Calculated properties

Ag2Nb(S2)(P2S6) (space group Pnma, orthorhombic) | optB86b-vdW | mean atomic volume 21.0 Å3/atom [expt.: volume = 20.92 Å³/atom (diffraction)]